First-principles data

[r2SCAN] Ba2N [R-3m], at 1 GPa: lattice constant a = 3.963 Å, lattice constant c = 22.48 Å, density = 4.703 g/cm³, mean distance to the nearest neighbour = 2.730 Å, shortest distance from N to its first shell of neighbours = 2.730 Å, longest distance from N to its first shell of neighbours = 2.730 Å [experiment: Ba2N (R-3m) at ambient pressure: a = 4.029, c = 22.425 Å (293 K, diffraction)]
[PBE] rock-salt scandium arsenide [Fm-3m], P = 5 GPa: density of states within about 0.2 eV of the Fermi level = 0.135 states/eV per atom
[r2SCAN] SrNiAl2Si [I4mm]: density = 4.10 g/cm³, energy above competing phases = 86 meV/atom, cohesive energy = 4.14 eV/atom, states at Fermi level = 0.38 per eV per atom
[r²SCAN+rVV10] Cd3Sb2 [P-1]: bulk modulus = 35 GPa
[PBEsol] CuAu-ordered GaAlN2 [P-4m2]: volume = 10.9 Å³ per atom
[GW (G0W0@PBE)] cubic zinc(II) sulfide: calculated band gap = 3.39 eV [experiment: band gap 3.68 eV (zinc blende, direct, bulk)]
[LDA] CuSbF2Cl2 [P4mm] (remark: doubtful): lowest optical phonon at the zone centre (negative if imaginary) = -76.19 cm⁻¹
[PBEsol] Al3Ag [R-3m]: density = 4.815 g/cm³, mean distance to the nearest neighbour = 2.796 Å, lattice constant a = 2.889 Å, lattice constant c = 27.03 Å, mean distance from the Ag site to its 6 nearest neighbours = 2.789 Å
[MACE-MPA-0 (machine-learned potential)] GaScMgO4 [Imma]: lowest optical phonon at the zone centre (negative if imaginary) = 112.2 cm⁻¹
[PBEsol] B2 ZrRu [Pm-3m]: density = 9.460 g/cm³, mean distance to the nearest neighbour = 2.799 Å, lattice constant a = 3.232 Å, mean distance from the Zr site to its 8 nearest neighbours = 2.799 Å [experiment: a = 3.253 Å (diffraction)]
[PBEsol] Sn2Si4CGe5 [P3m1]: formation energy = 0.33 eV per atom
[PBE] strontium thioaluminate [Cccm]: volume = 24.1 Å³ per atom
[r²SCAN+rVV10] MnLiSb [F-43m]: formation energy = -0.43 eV per atom
[PBE] ZnTa2O6 [P42/mnm], -0.8% uniaxial strain along [110]: energy relative to the unstrained cell = 0.802 meV/atom, uniaxial stress, positive in tension = -2.451 GPa
[r2SCAN] InV4GeC2 [P-6m2]: shear modulus = 111 GPa, Young's modulus = 276 GPa
[PBEsol] VFeSb [F-43m]: lowest optical phonon at the zone centre (negative if imaginary) = 223.1 cm⁻¹, mean lattice thermal conductivity at 300 K = 24.00 W/(m K), mean lattice thermal conductivity at 300 K with a single isotope of each element = 24.24 W/(m K) [experiment: thermal conductivity 13 W/(m K) (half-Heusler, 298 K)]
[PBEsol] TaNbO5 [Pmn21], +3% biaxial strain in the (001) plane, other dimensions held: calculated smallest direct gap = 2.838 eV
[PBEsol+DMFT at 600 K, paramagnetic] IrNiPS3 [P2_1], double counting: following, kelvin: 600: gap of the paramagnet by DMFT = 0.0 eV, mass enhancement by DMFT = 1.6, electronic heat capacity coefficient γ by DMFT, per formula unit = 9.2 mJ/(mol K²), paramagnet's largest lasting local moment along one axis by DMFT = 0.4 μB, largest instantaneous local moment along one axis by DMFT = 1.04 μB
[MACE-MPA-0+D3(BJ) (machine-learned potential)] indium monotelluride [P-6m2], two-dimensional crystal, 1-layer slab: cleavage energy = 0.29 J/m²
[r2SCAN] NaLaRe2O6 [Pmn21]: density = 8.70 g/cm³, energy above competing phases = 97 meV/atom, cohesive energy = 5.91 eV/atom
[PBEsol] HfTi2C3 [I4/mmm]: elastic constant C33 = 549.0 GPa, elastic constant C44 = 167.2 GPa, Drude plasma energy (mean over directions) = 2.857 eV, Drude plasma energy (in the basal plane) = 2.754 eV, resistivity times mean free path, ρλ (mean over directions) = 34.20 10⁻¹⁶ Ω m², resistivity times mean free path, ρλ (in the basal plane) = 35.86 10⁻¹⁶ Ω m²
[PBE] KAs4O6I [P6/mmm]: density = 3.90 g/cm³, energy above competing phases = -28 meV/atom, cohesive energy = 4.01 eV/atom
[r2SCAN] Hf3TiO8 [I-42m]: static dielectric constant = 42.9
[GFN1-xTB (tight binding)] cubic aluminum arsenide: volume = 21.7 Å³ per atom [experiment: volume 22.67 Å³/atom (diffraction)]